Simulation summary

crystal	space group	functional	remark	result	observed
rhabdophane-type NdPO4	-	r²SCAN	-	flatness of the equilibrium crystal shape 1	-
Ba2Cu5P7	P-4m2, tetragonal	r²SCAN	-	mass density 5.06 g/cc; energy relative to competing phases 56 meV/atom; cohesion energy 3.88 eV per atom; total DOS at the Fermi energy 0.37 per eV per atom	-
FeVWO7	P-1, triclinic	r²SCAN+U	-	largest atom-resolved magnetic moment 4.00 Bohr magnetons; magnetization 0.00 T; lowest energy among non-FM spin configurations, referenced to FM -4.4 meV per magnetic atom	-
AgCu2O4	Pnnm, orthorhombic	GGA-PBE	-	magnetic moment per atom 0.00 Bohr magnetons per atom	-
half-Heusler HfNiSn	F-43m, cubic	GGA-PBE	-	cell volume per atom 19.2 A^3/atom	volume 18.76 Å³/atom (diffraction)
Li2CdGeTe4	I-4	r²SCAN+rVV10	-	magnetic moment per atom 0.00 Bohr magnetons per atom	-
Ba4TeS3	Pm-3m, cubic	revPBE	-	mixing enthalpy with respect to Fm-3m BaS and Fm-3m BaTe 70.40 meV/atom	-
half-Heusler TaFeSb	-	LDA	-	mh* (harmonic average over directions) 0.944 m_e	-
Ca3Pb4Ge	I4/mcm, tetragonal	r²SCAN	-	enthalpy of formation -0.44 eV per atom	-
Pd7Sb	Fm-3m	r²SCAN	-	cell volume per atom 15.5 A^3/atom	-
Ra2ScGaO5	P-6m2, hexagonal	r²SCAN	-	mass density 6.85 g/cc; energy relative to competing phases 21 meV/atom; cohesion energy 5.60 eV per atom	-
MgBeSi3C4	P3m1	GGA-PBE	-	cell volume per atom 10.0 A^3/atom	-
Cs2ZrI6	P6_3mc, hexagonal	r²SCAN+rVV10	-	computed bandgap 2.04 eV	-
hcp MoH	-	GGA-PBE	-	cell volume per atom 8.8 A^3/atom	-
aluminum-doped 4H-SiC with a doping concentration of 10^19 cm⁻³, annealed at 1250 °C after growth at 1600 °C, an anion share of 1 and a hydrogen pressure of 10^−4 bar	-	VASP (PBEsol)	hydrogen from H2 or its compound with the anion, whichever gives it the lower chemical potential	decimal logarithm of the hole number density per cubic centimetre 18.25; log10 of the compensating charge density in cm⁻³ 12.99; log₁₀ solid solubility (cm⁻³) 20.13; dopant chemical potential relative to saturation -0.770 eV	-
CdZn4S4Te	R3m	GGA-PBE	doubtful: the gap is so narrow that the bands may be crossed or inverted	computed bandgap 0.11 eV	-